Computed values

When hexagonal CaSe (P6₃/mmc) is calculated with r2SCAN+rVV10, the volume is 26.1 Å³ per atom. We ran r2SCAN meta-GGA on trigonal Cd₅HgS₅Te (P3m1) and found that its volume is 27.0 Å³ per atom. We ran r2SCAN meta-GGA on rhombohedral Ta₆Co₆Be (R-3m) and found that its volume is 13.2 Å³ per atom. When rhombohedral ordered Ga₀.₇₅Al₀.₂₅P₀.₅Sb₀.₅ (R3m) (+2.4% uniaxial strain along [11-20]) is calculated with CAM-B3LYP+SOC, the volume is 24.9 Å³ per atom. We ran HSE06 hybrid DFT on matlockite-type BaClF (P4/nmm) and found that its volume is 23.6 Å³ per atom. As measured, it has a volume of 23.25 Å³/atom (diffraction). When tetragonal HfGeAs (P4/nmm) is calculated with rSCAN, the volume is 18.4 Å³ per atom. We ran DFT (PBEsol) on LuPO4 (I41/a) and found that its volume is 10.3 Å³ per atom. In experiments on LuPO4 (I41/amd), the volume is 11.45 Å³/atom (diffraction). When hexagonal Y₂Ru₃Ga (P6₃/mmc) is calculated with r2SCAN meta-GGA, the volume is 18.0 Å³ per atom. When monoclinic Pb₃SnSeSTe₂ (Pm) (2 + 2 superlattice) is calculated with DFT (PBEsol), the volume is 29.6 Å³ per atom. When W3Te4 (R-3) is calculated with PET-OMat-S (machine-learned potential), the volume is 26.3 Å³ per atom. When monoclinic Li₂HgAl₂S₅ (C2) is calculated with r2SCAN meta-GGA, the volume is 20.9 Å³ per atom. We ran r2SCAN meta-GGA on monoclinic RbMoO₃Cl (P2₁/m) and found that its volume is 23.0 Å³ per atom.